Calculated properties

Calculations on RhPtFeGe (F-43m) with PBEsol (remark: without LO-TO splitting) yield a highest zone-center phonon frequency of 197 cm⁻¹.
With PET-MAD-S 1.6 (machine-learned potential), we obtain for W<sub>4</sub>TiTa<sub>3</sub> (Cmmm) (remark: without LO-TO splitting) a highest zone-center phonon frequency of 245 cm⁻¹.
With r²SCAN, we obtain for Bi<sub>2</sub>O<sub>2</sub>Te (bismuth oxytelluride) (I4/mmm) (remark: without LO-TO splitting) a highest zone-center phonon frequency of 392 cm⁻¹.
Calculations on SnPO<sub>4</sub>F (Pnma) with r²SCAN (remark: without LO-TO splitting) yield a highest zone-center phonon frequency of 1178 cm⁻¹.
Calculations on ScAlO<sub>3</sub> (scandium aluminate) (P2<sub>1</sub>/m) with MACE-MPA-0 (machine-learned potential) (remark: without LO-TO splitting) yield a highest zone-center phonon frequency of 743 cm⁻¹.
Calculations on In3AlN3Sb (P3m1) with PET-OMat-S (machine-learned potential) (remark: without LO-TO splitting) yield a highest zone-center phonon frequency of 678 cm⁻¹.
Calculations on Ga<sub>2</sub>AsSb (P3m1) (+1.2% uniaxial strain parallel to [11-20]) with PBEsol (remark: without LO-TO splitting) yield a highest zone-center phonon frequency of 252 cm⁻¹.
Calculations on PdNiVTi<sub>5</sub> (Pmm2) (+4.5% (100) biaxial strain) with HSE06 (remark: without LO-TO splitting) yield a highest zone-center phonon frequency of 332 cm⁻¹.
With PET-MAD-S 1.6 (machine-learned potential), we obtain for Ba7Sc3N2 (I4/mmm) (remark: without LO-TO splitting) a highest zone-center phonon frequency of 411 cm⁻¹.
With r²SCAN, we obtain for wurtzite AlN (P63mc) (+1% uniaxial strain along [0001]) (remark: without LO-TO splitting) a highest zone-center phonon frequency of 733 cm⁻¹. In the lab, AlN (F-43m) shows a highest zone-centre phonon of 646 cm⁻¹ (film, infrared spectroscopic ellipsometry).
Calculations on Ba<sub>4</sub>SiGe (R-3m) with PET-OMAD-S (machine-learned potential) (remark: without LO-TO splitting) yield a highest zone-center phonon frequency of 170 cm⁻¹.
Calculations on MgCa<sub>4</sub>Te<sub>5</sub> (R-3m) with r2SCAN+rVV10 (remark: without LO-TO splitting) yield a highest zone-center phonon frequency of 245 cm⁻¹.
With HSE06, we obtain for Cu<sub>2</sub>MgCa<sub>3</sub> (P4/mmm) (+1% (100) biaxial strain) (remark: without LO-TO splitting) a highest zone-center phonon frequency of 191 cm⁻¹.
Calculations on MnSc<sub>6</sub>As<sub>2</sub> (P-62m) with PET-OMat-S (machine-learned potential) (remark: without LO-TO splitting) yield a highest zone-center phonon frequency of 256 cm⁻¹.
Calculations on L21 GaNi<sub>2</sub>V with r²SCAN (remark: without LO-TO splitting) yield a highest zone-center phonon frequency of 228 cm⁻¹.
With r²SCAN, we obtain for SrBOF3 (P21/c) (remark: without LO-TO splitting) a highest zone-center phonon frequency of 1268 cm⁻¹.
With r²SCAN, we obtain for TiAg<sub>2</sub>Li<sub>2</sub>S<sub>4</sub> (I-42m) (remark: without LO-TO splitting) a highest zone-center phonon frequency of 416 cm⁻¹.
Calculations on pyrochlore Mn<sub>2</sub>Y<sub>2</sub>O<sub>7</sub> with r2SCAN+U (remark: without LO-TO splitting) yield a highest zone-center phonon frequency of 701 cm⁻¹. Experiment gives it a highest zone-centre phonon of 591 cm⁻¹ (powder, Raman).
Calculations on Ru<sub>3</sub>SrO<sub>12</sub> (R3c) with r²SCAN (remark: has imaginary modes; without LO-TO splitting) yield a highest zone-center phonon frequency of 969 cm⁻¹.
Calculations on SnLiRbCl<sub>6</sub> (P312) (+1.6% (0001) biaxial strain, out-of-plane dimension fixed) with HSE06 (remark: without LO-TO splitting) yield a highest zone-center phonon frequency of 313 cm⁻¹.
With r²SCAN, we obtain for Ba2TiSnO6 (Fm-3m) (remark: without LO-TO splitting) a highest zone-center phonon frequency of 755 cm⁻¹.
With r2SCAN+U, we obtain for Na<sub>2</sub>LiMnCO<sub>7</sub>P (P1) (remark: without LO-TO splitting) a highest zone-center phonon frequency of 1508 cm⁻¹.
Calculations on MoCuNi2 (I-4m2) with MACE-MPA-0 (machine-learned potential) (remark: without LO-TO splitting) yield a highest zone-center phonon frequency of 235 cm⁻¹.
Calculations on LaRh2P2 (P4/nmm) with r²SCAN (remark: without LO-TO splitting) yield a highest zone-center phonon frequency of 362 cm⁻¹.
With PBEsol, we obtain for IrRb<sub>4</sub>S<sub>4</sub> (C2/m) (remark: not the ground state; without LO-TO splitting) a highest zone-center phonon frequency of 377 cm⁻¹.
With SevenNet-l3i5 (machine-learned potential), we obtain for CuV<sub>6</sub>TeSe (P-6) (remark: doubtful: it relaxed to a cell whose proportions differ from the given one's by over 8%; without LO-TO splitting) a highest zone-center phonon frequency of 300 cm⁻¹.
With PET-MAD-S 1.6 (machine-learned potential), we obtain for Ag<sub>5</sub>LaF<sub>8</sub> (I-4m2) (remark: without LO-TO splitting) a highest zone-center phonon frequency of 399 cm⁻¹.
With r²SCAN, we obtain for SnCuPdSc (F-43m) (remark: without LO-TO splitting) a highest zone-center phonon frequency of 218 cm⁻¹.
Calculations on Ge$_2$MoSi$_2$Ta (Amm2) with r²SCAN (remark: without LO-TO splitting) yield a highest zone-center phonon frequency of 348 cm⁻¹.
With r2SCAN+U, we obtain for V<sub>2</sub>CaO<sub>5</sub> (Cmcm) (remark: without LO-TO splitting) a highest zone-center phonon frequency of 1011 cm⁻¹. When V2CaO5 (Pmmn) is measured, the highest zone-centre phonon is 956 cm⁻¹ (unpolarized infrared reflectivity).
With r²SCAN, we obtain for Cr<sub>4</sub>ZnCuSe<sub>8</sub> (F-43m) (remark: without LO-TO splitting) a highest zone-center phonon frequency of 285 cm⁻¹.
With r2SCAN+U, we obtain for Co2FeF6 (P42/mnm) (remark: without LO-TO splitting) a highest zone-center phonon frequency of 512 cm⁻¹.